We ran r²SCAN+rVV10 on CsDySnI6 (P312) (remark: 4f levels left out) and found that its formation energy relative to the convex hull is 45 meV per atom, its theoretical density is 4.41 g/cm^3 and its E_form (SOC) is -1.248 eV atom⁻¹.
When P3221 SiO2(10-10) on Pnma LaFeO3(110) is calculated with r²SCAN+rVV10, the closest atomic contact across the interface is 1.64 Å.
When Y2AgAu3 (P-3m1, trigonal) is calculated with DFT-r2SCAN, the Y 4d projected DOS at the Fermi level (states/eV per Y atom) is 0.84, the Ag 4d projected DOS at the Fermi level (states/eV per Ag atom) is 0.048 and the Au 5d projected DOS at the Fermi level (states/eV per Au atom) is 0.065.
We ran DFT (LDA) on a Va_Sr⁰ center in strontium monofluorophosphate (SrPO3F) (P21/c, monoclinic) (supercell size: 24 atoms, reference: pure elements) (remark: doubtful: it includes the strain energy of another functional's geometry) and found that its defect formation energy is 12.02 eV.
We ran DFT-r2SCAN on Na2CePuS4 (P2/m, monoclinic) and found that its dNN(Pu–S) is 2.82 Å, its dNN(Ce–S) is 2.85 Å and its dNN(Na–S) is 2.95 Å.
We ran r²SCAN+U+rVV10 on KCd2MnBr8 (P-1, triclinic) and found that its electron DOS effective mass is 4.2 m_e, its Nc at 300 K is 2.1e+20 cm⁻³, its spacing of the two lowest conduction bands in the spin channel of the CBM is 2.75 eV, its energy distance to the bottom of the conduction band of opposite spin is 2.60 eV, its effective mass of holes is 1.8 m_e and its DOS effective mass m*_DOS (holes) is 2.4 m_e.
We ran DFT-HSE06 on Zn2TeS (I-42d, tetragonal) and found that its calculated minimum direct band gap is 2.58 eV and its calculated band gap with SOC is 2.44 eV. As measured, ZnS0.5Te0.5 (alloy) has a band gap of 2.36 eV.
When S vacancy in Ag2CdZn3Ga2S8 (P1) (site 1a at 0.39 0.01 0.01) is calculated with r²SCAN with HSE06 band edges (remark: further charges may be stable), the ZPL position for hole capture by a center of charge +1 is 1.51 eV and the classical activation barrier to radiationless hole capture at a centre of charge +1 is 0.00 eV.
We ran r²SCAN+SOC on a Ti3Mo2Zn(101) slab (P4/mmm, tetragonal) (9.0 Å thick film) and found that its vacuum work function is 3.35 eV.
We ran DFT-HSE06 on Cu4PtO5 (P2/m, monoclinic) and found that its magnitude of the largest Cu magnetic moment within atomic spheres is 0.72 Bohr magnetons and its magnitude of the largest O magnetic moment within atomic spheres is 0.15 Bohr magnetons.
We ran r²SCAN+SOC on hole transport in Ba3GeO5 (P-43m, cubic) and found that its thermoelectric power (TEP) at 900 K with doping of 1e+18 per cubic centimetre is 850 uV/K, its thermoelectric power (TEP) at 900 K with doping of 1e+19 per cubic centimetre is 651 uV/K, its thermoelectric power (TEP) at 900 K with doping of 1e+20 per cubic centimetre is 453 uV/K and its thermoelectric power (TEP) at 900 K with doping of 1e+21 per cubic centimetre is 252 uV/K.
When MgRhCo2C (P4/mmm, tetragonal) (biaxial ε∥ = +2.25%, (001) plane) is calculated with SevenNet-0 (machine-learned potential), the E(ε) − E(0) is 10.96 meV per atom and the average in-plane normal stress (+ tensile, − compressive) is 6.323 GPa.
When the 119Sn Mössbauer parameters of Sr7Al4Sn9 (Fmm2, orthorhombic) is calculated with DFT-r2SCAN, the mean IS (vs. CaSnO3 or SnO2) is 2.04 mm/s.
We ran DFT-r2SCAN on AgZn14Al (Amm2, orthorhombic) and found that its electric field gradient Vzz at Ag is 6.68 ×10²¹ V/m², its EFG asymmetry parameter η at the Ag site is 0.06, its electric field gradient Vzz at Al is 3.12 ×10²¹ V/m², its EFG asymmetry parameter η at the Al site is 0.22, its magnitude of the Al quadrupole coupling constant is 11.1 MHz and its max. NQR freq. (Al) is 3.29 MHz.
When La2Pt3CuSn4 (P-4m2, tetragonal) is calculated with DFT-r2SCAN, the ρ × λ (worst axis) is 22.5 ×10⁻¹⁶ Ω m².
When P-3m1 PtSe2(0001) on a P-4m2 AlGaAs2(112) [zincblende (110)] substrate is calculated with r²SCAN+rVV10, the closest atomic contact across the interface is 2.55 Å and the interfacial dipole energy is 0.15 eV.
We ran rev-vdW-DF2 on delta-GaSe (P63mc) (+1.5% shear strain between [1-100] and [11-20]) and found that its hole effective mass (harmonic mean over directions) is 0.193 m_e, its E(ε) − E(0) is 0.591 meV per atom and its shearing stress is 0.507 GPa. In the lab, GaSe (P63mc) shows a hole mass of 2.16 m_e (film, 1 layer, in the basal plane, room-temperature ARPES).
When electron carriers in MoTeO6 (R-3, rhombohedral) is calculated with HSE06+SOC, the thermoelectric power (TEP) at 900 K with doping of 1e+18 per cubic centimetre is -688 uV/K, the thermoelectric power (TEP) at 900 K with doping of 1e+19 per cubic centimetre is -490 uV/K, the thermoelectric power (TEP) at 900 K with doping of 1e+20 per cubic centimetre is -296 uV/K and the thermoelectric power (TEP) at 900 K with doping of 1e+21 per cubic centimetre is -127 uV/K.
We ran DFT-r2SCAN on wurtz-stannite Cu2HgSiSe4 and found that its high-frequency relative permittivity is 10.5, its ε_ion is 4.76, its refractive index (RI) is 3.24, its birefringence magnitude is 0.127, its normal-incidence reflectivity from ε∞ is 0.279 and its electronic polarizability αe is 32.7 Å³ per formula unit.
When Sr3HfTiMnO9 (P3m1, trigonal) (using the Ba3HfTiMnO9 cell parameters) is calculated with mBJ, the total magnetic moment per atom is 0.20 μ_B/atom.
When K2W2O7 (P21/c) is calculated with r²SCANh, the ΔHf is -2.37 eV atom⁻¹.
We ran DFT-PBEsol on Zn2SSe (Pm, monoclinic) and found that its mean atomic volume is 20.8 Å³ per atom.
When Ge vacancy in Cd2GeSiP4 (I-4) is calculated with DFT-HSE06, the ε(+1/+2) − Ev is 0.69 eV, the Ec − ε(+1/+2) is 1.40 eV, the ε(0/+1) − Ev is 0.70 eV, the Ec − ε(0/+1) is 1.39 eV, the ε(−1/0) − Ev is 1.73 eV and the Ec − ε(−1/0) is 0.35 eV.
When Ge3WN4 (C2/c, monoclinic) is calculated with DFT-r2SCAN, the theoretical density is 7.33 g/cm^3, the energy relative to the most stable decomposition products is 20 meV per atom, the cohesive energy per atom is 5.09 eV atom⁻¹ and the density of states at the Fermi level is 0.05 per eV per atom.